DFT results

1. K2PdTe2 (Immm): r2SCAN+rVV10 computed minimum direct band gap 1.31 eV
2. ZnGeAsP (I2_12_12_1): HSE06 computed minimum direct band gap 1.74 eV
3. WSc2O6 (P4_2/mnm): HSE06 computed minimum direct band gap 3.95 eV, computed band-gap energy (incl. SOC) 3.86 eV, computed minimum vertical band gap in the presence of SOC 3.86 eV
4. Cd2SrSb2 (P-3m1), on the r2SCAN+rVV10 structure: r2SCAN0 computed minimum direct band gap 1.46 eV
5. MgCs2H4 (Pnma): r²SCAN computed minimum direct band gap 4.33 eV
6. NpNa2S3 (C2/m): r²SCAN computed minimum direct band gap 1.23 eV, computed band-gap energy (incl. SOC) 0.99 eV
7. C14H14Cu2I2N4 (P-1): HSE06 computed minimum direct band gap 2.41 eV, computed band-gap energy (incl. SOC) 2.24 eV, computed minimum vertical band gap in the presence of SOC 2.34 eV
8. defect chalcopyrite manganese gallium selenide: r²SCAN computed minimum direct band gap 2.08 eV [measured: band gap 2.67 eV (defective chalcopyrite, single crystal, 0 K, temperature-dependent optical absorption)]
9. Suzuki-type CdNa6Cl8: HSE06 computed minimum direct band gap 5.60 eV, computed band-gap energy (incl. SOC) 5.60 eV
10. ordered CdTe0.25S0.75 (P-43m): HSE06 computed minimum direct band gap 1.64 eV
11. CdHfO3 (Pnma): HSE06 computed minimum direct band gap 4.05 eV
12. Hf2N2Se (P63/mmc): GW (G₀W₀@r2SCAN) computed minimum direct band gap 2.83 eV, renormalisation factor Z at the valence-band maximum 0.78, Z factor at the conduction band edge 0.81, computed band-gap energy (incl. SOC) 1.56 eV, computed minimum vertical band gap in the presence of SOC 2.80 eV
13. calcium metatantalate (P4_2/mnm): HSE06 computed minimum direct band gap 4.16 eV, computed band-gap energy (incl. SOC) 4.17 eV, computed minimum vertical band gap in the presence of SOC 4.17 eV [measured: CaTa2O6 (phase not stated): band gap 4.0 eV]
14. TaLiTeO6 (R3): HSE06 computed minimum direct band gap 4.61 eV, computed band-gap energy (incl. SOC) 4.30 eV, computed minimum vertical band gap in the presence of SOC 4.62 eV
15. TlScPo2 (R-3m): HSE06 computed minimum direct band gap 0.88 eV, computed band-gap energy (incl. SOC) 0.00 eV
16. U3K3GeS8 (R-3m): HSE06 computed minimum direct band gap 0.89 eV